Computed values

Q: What does r2SCAN+rVV10 give for CrPSe3S [C2/m]?
A: The constant-volume heat capacity (Cv, 50 K) is 37.8 J/(mol K), the constant-volume heat capacity (Cv, 100 K) is 79.8 J/(mol K), the constant-volume heat capacity (Cv, 200 K) is 119.4 J/(mol K), the constant-volume heat capacity (Cv, 298 K) is 133.8 J/(mol K), the constant-volume heat capacity (Cv, 600 K) is 145.2 J/(mol K) and the constant-volume heat capacity (Cv, 1000 K) is 148.2 J/(mol K).

Q: What does r2SCAN+U give for tetragonal Ba$_2$La$_2$Cu$_2$Fe$_2$O$_{11}$ [P4mm, no. 99]?
A: The energy above the hull (EAH) is 77 meV atom⁻¹, the density of states at the Fermi level is 0.08 per eV per atom, the unenhanced Sommerfeld coefficient γ is 3.4 mJ/(mol K²) and the crystal density is 6.60 g/cm3.

Q: What does r2SCAN give for monoclinic Pd$_8$B$_2$Sb [C2/m, no. 12]?
A: The energy above the hull (EAH) is 91 meV atom⁻¹, the cohesive energy (E$_{coh}$) is 4.58 eV/atom, the density of states at the Fermi level is 0.36 per eV per atom, the unenhanced Sommerfeld coefficient γ is 9.2 mJ/(mol K²), the crystal density is 10.73 g/cm3 and the DFT+SOC formation energy is -0.234 eV/atom.

Task: estimate the r2SCAN result for rhombohedral Li$_2$BeF$_4$ [R$\bar{3}$, no. 148].
Answer: constant-volume heat capacity (Cv, 50 K) 18.9 J/(mol K), constant-volume heat capacity (Cv, 100 K) 49.0 J/(mol K), constant-volume heat capacity (Cv, 200 K) 97.3 J/(mol K), constant-volume heat capacity (Cv, 298 K) 126.0 J/(mol K), constant-volume heat capacity (Cv, 600 K) 158.9 J/(mol K) and constant-volume heat capacity (Cv, 1000 K) 168.7 J/(mol K)
As measured, it has a heat capacity of 32.33 cal/(mol K) (298 K).

Task: estimate the PBEsol+DMFT result for a tetragonal RhCo$_4$(001) slab [I4/mmm, no. 139] (8.7 Å slab).
Answer: linear specific heat coefficient γ 127.50 mJ/(mol K²)

Task: estimate the r2SCAN result for monoclinic CoGe$_{13}$Si$_{17}$P [Pm, no. 6].
Answer: energy above the hull (EAH) 69 meV atom⁻¹, cohesive energy (E$_{coh}$) 4.29 eV/atom, density of states at the Fermi level 0.04 per eV per atom, unenhanced Sommerfeld coefficient γ 3.2 mJ/(mol K²) and crystal density 3.79 g/cm3

Q: What does r2SCAN+rVV10, harmonic, at constant volume give for tetragonal Ba$_4$TiBi$_4$ [P4$_2$/nmc, no. 137]?
A: The constant-volume heat capacity at 298 K (r2SCAN, harmonic approximation) is 219.6 J/(mol K).

Task: estimate the r2SCAN+rVV10 result for KYGeS4 [P21, no. 4].
Answer: vibrational entropy S$_{vib}$ at T = 50 K 25.2 J/(mol K), vibrational entropy S$_{vib}$ at T = 100 K 75.6 J/(mol K), vibrational entropy S$_{vib}$ at T = 200 K 161.0 J/(mol K), vibrational entropy S$_{vib}$ at T = 298 K 221.2 J/(mol K), vibrational entropy S$_{vib}$ at T = 600 K 337.4 J/(mol K) and vibrational entropy S$_{vib}$ at T = 1000 K 424.9 J/(mol K)

Task: estimate the PBEsol+DMFT result for tetragonal Sc$_3$CoCu$_2$ [P4/mmm, no. 123].
Answer: linear specific heat coefficient γ 13.602 mJ/(mol K²)

Task: estimate the r2SCAN result for Nb5Pd4P4 [I4/m].
Answer: mean atomic volume V$_{at}$ (T = 300 K) 15.16 Å³ per atom, density ρ at T = 300 K 8.54 g/cm3, static bulk modulus 200 GPa, volumetric elastic modulus at 0 K 196 GPa, volumetric elastic modulus at 300 K 191 GPa and isobaric heat capacity at 300 K 303 J/(mol K)
Experiment gives Nb5Pd4P4 (I4/m) a volume of 14.86 Å³/atom (295 K, diffraction).

Q: What does r2SCAN give for orthorhombic Sn$_2$O(CN$_2$) [Pccn, no. 56]?
A: The constant-volume heat capacity (Cv, 50 K) is 33.0 J/(mol K), the constant-volume heat capacity (Cv, 100 K) is 63.6 J/(mol K), the constant-volume heat capacity (Cv, 200 K) is 96.0 J/(mol K), the constant-volume heat capacity (Cv, 298 K) is 112.2 J/(mol K), the constant-volume heat capacity (Cv, 600 K) is 132.0 J/(mol K) and the constant-volume heat capacity (Cv, 1000 K) is 141.0 J/(mol K).

Task: estimate the PBEsol+DMFT result for 1T-VTe$_2$ [P$\bar{3}$m1, no. 164] (shear strain of +2.25% between the [1$\bar{1}$00] and [11$\bar{2}$0] directions).
Answer: linear specific heat coefficient γ 18.273 mJ/(mol K²)

Q: What does r2SCAN give for orthorhombic SrAuCd [Pnma, no. 62]?
A: The energy above the hull (EAH) is 0.0 meV atom⁻¹, the cohesive energy (E$_{coh}$) is 2.75 eV/atom, the density of states at the Fermi level is 0.51 per eV per atom, the unenhanced Sommerfeld coefficient γ is 3.57 mJ/(mol K²), the crystal density is 8.43 g/cm3 and the DFT+SOC formation energy is -0.656 eV/atom.

Task: estimate the r2SCAN result for hexagonal Co$_3$Ni [P$\bar{6}$m2, no. 187].
Answer: energy above the hull (EAH) 26 meV atom⁻¹, cohesive energy (E$_{coh}$) 4.70 eV/atom, density of states at the Fermi level 0.73 per eV per atom, unenhanced Sommerfeld coefficient γ 6.88 mJ/(mol K²) and crystal density 9.21 g/cm3

Task: estimate the r2SCAN+rVV10 result for USb [Pm-3m].
Answer: cohesive energy (E$_{coh}$) 4.94 eV/atom, density of states at the Fermi level 0.24 per eV per atom, unenhanced Sommerfeld coefficient γ 1.12 mJ/(mol K²), crystal density 11.44 g/cm3 and DFT+SOC formation energy -0.543 eV/atom
In the lab, USb (Fm-3m) shows a cohesive energy of 930 kJ/mol (heats of formation) and a formation enthalpy of -138.5 kJ/mol (298.15 K, direct reaction calorimetry). In the lab, USb (NaCl type, Fm-3m) shows a density of 9.98 g/cm³.

Q: What does r2SCAN give for monoclinic Ca$_2$Ir$_3$Ga$_9$ [C2/c, no. 15]?
A: The energy above the hull (EAH) is 0.0 meV atom⁻¹, the cohesive energy (E$_{coh}$) is 4.28 eV/atom, the density of states at the Fermi level is 0.33 per eV per atom, the unenhanced Sommerfeld coefficient γ is 10.9 mJ/(mol K²), the crystal density is 9.08 g/cm3 and the DFT+SOC formation energy is -0.620 eV/atom.